compound & symmetry & system & functional & remark & result & experiment \\
\hline
tetragonal SrPtBr$_4$ & I$\bar{4}$m2, no. 119 & - & HSE06 & - & computed electronic band gap 2.6 eV & - \\
I4/mmm VNi3(001) on P42/nmc ZrO2(001) & - & - & r²SCAN+rVV10 & - & shortest nearest-neighbor distance across the interface 1.83 Å; interface dipole potential step ΔV -0.18 eV & - \\
monoclinic Pd$_4$Ag$_2$Au$_3$ & C2/m, no. 12 & - & r²SCAN & - & Pd–Au nearest-neighbor distance 2.80 Å; Ag–Au nearest-neighbor distance 2.84 Å & - \\
NaNp2F8 & C2/m & - & r²SCAN+U & - & average Bader charge of Na 0.92 e; average Bader charge of Np 2.65 e; average Bader charge of F -0.78 e & - \\
Sc2SeO & R-3m & - & SOGGA & - & V/N 15 Å³ per atom & - \\
TiO2(B) & C2/m & -0.5% uniaxial strain along [010] & r²SCAN & - & V/N 12 Å³ per atom & unstrained TiO2 (P42/mnm): volume 10.41 Å³/atom (diffraction) \\
monoclinic CsRbGeOSeS & C2/m, no. 12 & - & r²SCAN+rVV10 & - & size of the Rb NMR quadrupolar coupling C$_Q$ 11.6 MHz; highest-frequency Rb NQR line 5.81 MHz; electric field gradient V$_{zz}$ at Ge 9.35 ×10²¹ V/m²; Ge quadrupolar asymmetry parameter η$_Q$ 0.35; size of the Ge NMR quadrupolar coupling C$_Q$ 44.3 MHz; highest-frequency Ge NQR line 7.31 MHz & - \\
tetragonal YCo$_9$Al$_2$ & P4/mbm, no. 127 & - & r²SCAN & - & E$_{form}$ -0.2 eV per atom & - \\
cinnabar-type cadmium(II) telluride & - & - & r²SCAN & - & optical transition energy (median) 3.682 eV & - \\
RhTe (10$\bar{1}$0) [P6$_3$/mmc] contact to Si (110) [Fd$\bar{3}$m], lattice match 2 & - & - & r²SCAN+rVV10 with HSE06 band edges & this method failed a lab check: a barrier's change between two metals on one substrate & Schottky barrier Φ$_n$ 0.645 eV; Schottky barrier Φ$_p$ 0.470 eV & - \\
TiMn4Al3 & P4/mmm & - & r²SCAN & - & bare Drude plasma energy 4.69 eV; minimum unscreened plasma energy over polarizations 3.47 eV; lowest plasmon energy 17.37 eV; α$_s$ (opaque sample) 44 %; luminous transmittance T$_{lum}$ for a 10 nm thin film 26 %; width of the hyperbolic region 0.00 eV & - \\
LaFeSiN & P4/nmm & - & r²SCAN & - & V/N 16 Å³ per atom & - \\